Simulation summary

Li3Mn2Br8 (#12)
functional: DFT-HSE06
size of the largest magnetic moment inside any manganese atomic sphere: 4.26 μ_B

Ti4Ir5Ga (P4/mmm)
functional: DFT-r2SCAN
Bader volume averaged over Ti sites: 8.9 Å^3
Bader volume averaged over Ir sites: 20.2 Å^3
Bader volume averaged over Ga sites: 10.2 Å^3

Sr2YScPt4Zn2 (#21)
functional: DFT-PBEsol
enthalpy of formation: -0.82 eV atom⁻¹

Sr2RuIrO6 (#148), ruthenium-99 Mössbauer spectra
functional: DFT-r2SCAN
δIS (Ru, rel. to Ru metal): -0.23 mm/s
quadrupolar coupling constant at the Ru nucleus: -0.04 mm/s
EFG Vzz (Ru): -0.56 ×10²¹ V/m²
ηQ(Ru): 0.00

CrB-type YSi (Cmcm), -1.6% uniaxial strain along [100]
functional: DFT-r2SCAN
V/N: 21.5 Å³ per atom

CaMg2Co9 (#166)
functional: DFT-r2SCAN
smallest cobalt–cobalt separation d_min: 2.40 angstrom
shortest Mg–Co bond length: 2.81 angstrom
shortest Ca–Co bond length: 2.84 angstrom

Li3LaNp2S6 (#12)
functional: DFT-r2SCAN
conduction-band effective mass: 0.58 m_e

SrLa2MgN (P4/mmm)
functional: r2SCAN+rVV10
reflectivity at 450 nm: 47 %
reflectivity at 550 nm: 49 %
reflectivity at 633 nm: 49 %
reflectivity at 650 nm: 48 %

Ba3Sc2Ge4O14 (#5)
functional: DFT-r2SCAN
n for E ∥ (θ = 66° from z, φ = 0° from x): 1.829
n (E ∥ b): 1.829
n for E ∥ (θ = 24° from z, φ = 180° from x): 1.866

AuIrS4 (#10)
functional: DFT-r2SCAN
shear modulus: 49.8 GPa
Young's modulus (Y): 120 GPa
Poisson's ratio ν: 0.21
mass per unit volume: 7.56 g cm⁻³
bulk modulus under hydrostatic loading: 63.3 GPa
elastic anisotropy index Aᵁ: 1.1

TaVS4 (#10)
functional: r2SCAN+rVV10
absolute local spin moment on V including SOC: 1.41 μ_B

SnGe7 (I-42m)
functional: BEEF-vdW
density of states N(E) averaged over approximately EF ± 0.2 eV: 0.045 states/eV per atom

BaMg5Cu2 (#71)
functional: DFT-r2SCAN
elastic stiffness constant C44: 15.2 GPa
elastic stiffness constant C55: 17.0 GPa
elastic stiffness constant C66: 29.5 GPa

TiVFe2 (#225)
functional: DFT-r2SCAN
Ti 3d contribution to N(EF) in states per eV per Ti atom: 0.41
V 3d contribution to N(EF) in states per eV per V atom: 0.53
Fe 3d contribution to N(EF) in states per eV per Fe atom: 0.60

ScIrAs (#189)
functional: DFT-r2SCAN
Sc 3d contribution to N(EF) in states per eV per Sc atom: 0.67
Ir 5d contribution to N(EF) in states per eV per Ir atom: 0.55
As 4s contribution to N(EF) in states per eV per As atom: 0.057
As 4p contribution to N(EF) in states per eV per As atom: 0.18

YAgSi (#189), CB electrons
functional: r2SCAN + SOC
remark: The undoped crystal's own electrons and holes change the coefficient by 10 μV/K or more up to 10²⁰ per cm³ at 300 K, up to 10²¹ at 600 K and up to 10²¹ at 900 K, and the second set's often at heavier doping and lower temperature too. Those values hang on the overlap, and on giving electrons and holes the same relaxation time. r2SCAN can close a real gap. HSE06 gives these bands no gap
Seebeck coefficient at 300 K and a carrier concentration of 1e+18 cm⁻³: -18 μV/K
Seebeck coefficient at 300 K and a carrier concentration of 1e+19 cm⁻³: -18 μV/K
Seebeck coefficient at 300 K and a carrier concentration of 1e+20 cm⁻³: -21 μV/K
Seebeck coefficient at 300 K and a carrier concentration of 1e+21 cm⁻³: -14 μV/K

Tl2FeSnF6 (#59)
functional: r2SCAN+U
absolute local spin moment on Fe including SOC: 3.44 μ_B

Mg3Cu2 (#127)
functional: DFT-r2SCAN
optical dielectric constant (real part, 633 nm): -27
imaginary part of the dielectric function at 633 nm: 12

FePd12In3 (#123)
functional: DFT-r2SCAN
density of states at the Fermi energy: 0.66 per eV per atom

filled skutterudite CeFe4P12 (Im-3)
functional: DFT-r2SCAN
upper limit of the phonon spectrum: 456 cm^-1
highest LO phonon frequency at Γ: 442 cm^-1
centroid of the phonon DOS: 314 cm^-1
Debye temperature from the first moment of the phonon density of states: 603 K
largest phonon band gap: 0 cm^-1
energy of zero-point lattice vibrations: 58.4 meV/atom

wollastonite-2M (CaSiO3)
functional: DFT-r2SCAN
V/N: 13.2 Å³ per atom
experiment: volume = 13.22 Å³/atom (diffraction)

Y3MgCu2AgIn2 (Amm2)
functional: DFT-r2SCAN
hyperbolic window width: 0.00 eV
average imaginary part of the interband relative permittivity (800–2500 nm): 31

Zr9CoPd9Pb8Bi (#157), double counting: fixed, bands: r2scan, kelvin: 600
functional: r2SCAN+DMFT at 600 K with a fixed double counting, paramagnetic
Eg (DMFT, paramagnetic): 0.0 eV
maximum persistent local magnetic moment along one axis in the paramagnetic state (DMFT): 1.07 μ_B
largest equal-time local moment along one axis in DMFT: 1.51 μ_B

Sc3SiS2 (#71)
functional: DFT-PBEsol
mass per unit volume: 3.50 g cm⁻³
energy relative to competing phases: 46 meV/atom
electronic density of states at the Fermi level N(EF): 0.31 per eV per atom

Rh4Ge3As (#6)
functional: DFT-r2SCAN
EFG Vzz (As): -9.07 ×10²¹ V/m²
ηQ(As): 0.27
magnitude of the As quadrupole coupling constant: 68.2 MHz
position of the highest-frequency peak in the arsenic NQR spectrum: 34.5 MHz

C18H24Au2Cl2N8P2 (#2)
functional: r2SCAN+rVV10
Pugh ratio (K/G): 3.72
longitudinal sound velocity: 2.64 km s⁻¹
transverse acoustic velocity: 1.18 km s⁻¹
average acoustic velocity: 1.33 km s⁻¹
Debye characteristic temperature: 178 K
theoretical minimum κL: 0.57 W/(m·K)

Ba2Pd12Ge7(0001) slab (#174), slab: large
functional: DFT-r2SCAN
E_ads(S) from r2SCAN: -1.744 eV

anosovite-type Ta3N5, Si_Ta center, Wyckoff position 8f (0, 0.13, 0.56)
functional: DD-RSH-CAM
(+3/+2) defect level above the top of the valence band: 1.24 eV
(+3/+2) defect level below the bottom of the conduction band: 1.11 eV
(+2/-1) defect level above the top of the valence band: 1.28 eV
(+2/-1) defect level below the bottom of the conduction band: 1.07 eV

AgCu2AsO4 (P-1)
functional: r2SCAN+rVV10
maximum magnetic moment on an individual atom: 0.68 μ_B
spontaneous magnetization: 0.01 T
absolute value of the spin polarization at EF: 24 %
E(lowest non-FM order) − E(FM): -13 meV per magnetic atom

MgTi2O4 (Fd-3m), +2.4% uniaxial strain along [111]
functional: DFT-r2SCAN
V/N: 10.9 Å³ per atom

C5H8O5Zn (#14)
functional: r2SCAN+rVV10
shortest H–O bond length: 0.98 angstrom
shortest H–C bond length: 1.09 angstrom
shortest C–O bond length: 1.25 angstrom
smallest carbon–carbon separation d_min: 1.52 angstrom
shortest Zn–O bond length: 1.97 angstrom

Cu (#166)
functional: DFT-r2SCAN
absorption cross section per unit volume of a small sphere in water from 400 to 700 nm: 23 μm²/μm³
absorption cross section per unit volume of a small sphere in water from 700 to 1350 nm: 3.2 μm²/μm³